First-principles data

Zn2HgSSe2 [I-4m2]
functional: PBEsol
formation energy: -0.53 eV/atom

NiAs-type ZrTe
functional: r2SCAN
computed band gap: 0.00 eV

Co5Li4O10 [C2/m]
functional: r2SCAN+U
density: 4.99 g/cm³
energy above competing phases: 21 meV/atom

Tl3RbTe4 [C2]
functional: r2SCAN
density: 6.96 g/cm³
energy above competing phases: 23 meV/atom
cohesive energy: 2.47 eV/atom

zinc-blende InP [F-43m]
functional: LAK
volume: 26.7 Å³/atom
experiment: volume 25.27 Å³/atom (diffraction)

ordered Ga0.5Al0.5N [P4/mmm], +1.2% biaxial strain in the (001) plane
functional: PBE+D3
volume: 9.1 Å³/atom

Cs2LiLuCl6 [Fm-3m]
functional: a calculation of Ce³⁺'s light (PBEsol ΔSCF and a learned potential's force constants)
width of each of Ce³⁺'s two emission bands at 300 K: 140 meV

PtInGa [F-43m]
functional: r2SCAN+rVV10
share of sunlight that a flat surface absorbs: 24 %
ratio of the second-greatest to the greatest of the three principal plasma energies: 1